compound; space group; case; experiment; method; remark; calculated VBM–CBM gap [eV]
AgPdCl3; C2/m; -; -; HSE; -; 1.99
GeO2 (germanium(IV) oxide); Ima2; +2% uniaxial strain along [100], other dimensions held; unstrained GeO2 (amorphous): optical gap 5.63 eV; HSE; -; 5.53
LiAg2PS4; I-4; -; -; r²SCAN; -; 2.13
KLaIn2Br6; R3; -; -; HSE; -; 4.12
BaMo3(BO3)4; C2; -; -; HSE; -; 1.03
FeCo3Pd; P-1; P-1 order with 62% unlike pairs; -; HSE; -; 0.00
LaOS; I4/mmm; -; LaOS (Cmce): optical gap 2.56 eV (the onset of absorption within the sulphur pairs, at an unstated temperature, by diffuse reflectance, on a powder); HSE; -; 3.05
ordered Ba0.5Sr0.5Te; R3m; -; -; HSE; -; 2.46
Eu2RhTiO6; C2/m; -; -; HSE; -; 0.00
RbInS2; C2/c; -; -; BLYP; -; 1.79
Ag2SbCl8; C2/m; -; -; r2SCAN+rVV10; -; 0.00
Fe12PdPt3; Im-3m; -; -; GGA-PBEsol; -; 0.00
KAuS2; Pmmm; -; -; HSE; -; 1.22
Mn2Pd3; I4/mmm; (101) surface, 9.0 Å film; -; HSE; not the ground state; 0.00
CaZnSO; Pmm2; -; CaZnSO (P63mc): band gap 3.7 eV (experimental value quoted from Sambrook et al. 2007); HSE06@PBE; -; 2.95
ZrSnPt2Se8; P2/m; -; -; rev-vdW-DF2; -; 0.20
Cs2KZn2F7; I4/mmm; -; -; HSE; -; 6.66
ScSb3S6; R-3; -; -; DD-r2SCANH with spin-orbit coupling; -; 2.36
Cs3TaS4; I-43m; on the lattice of Tl3TaS4; -; EV93; -; 3.03
CaCu2O4; I4_1/a; -; -; HSE; -; 2.27
CsRb2InBr4; P2/m; +1.2% uniaxial strain along [010]; -; r²SCAN; -; 3.51
MnAl2TiO6; R3; +1% biaxial strain in the (0001) plane; -; HSE; not the ground state; 3.38
BaLuAgSe3; Cmcm; -; -; HSE; -; 2.05
Na2Li2CaP2; R-3m; on the lattice of Na2Li2SrP2; -; DD-RSH-CAM+SOC; -; 1.85
NaTlCaS2; C2/m; -; -; evGW0@PBEsol; -; 2.98
C7H16N2O9; P2_12_12; -; -; HSE; -; 5.15
tetragonal yttrium orthoniobate; I4_1/a; +2.4% biaxial strain in the (001) plane; unstrained YNbO4 (monoclinic fergusonite, C2/c): band gap 4.56 eV (powder, 300 K, diffuse reflectance); HSE; -; 5.37
NaGaSe2O8; C2/m; on the lattice of AgGaSe2O8; -; HSE; -; 4.86
BaSrMnSe3; Pnma; -; -; HSE; -; 2.55
C14H32B2CoO18; P-1; -; -; HSE; -; 3.93
La4N2Te3; C2/m; -; -; HSE; -; 1.39
CaZr4O9; C2/m; -; -; r²SCAN; -; 2.38